{"formula": "nickel disilicide", "sg": "Fm-3m", "case": "P = 6 GPa", "xc": "r²SCAN", "volume [Å³/atom]": 13, "lab value": "NiSi2 (Fm-3m) at ambient pressure: volume = 13.17 Å³/atom (diffraction)"}
{"formula": "Pb2TiO4", "sg": "I4/mmm", "xc": "r²SCAN", "net moment [μB/atom]": 0.0}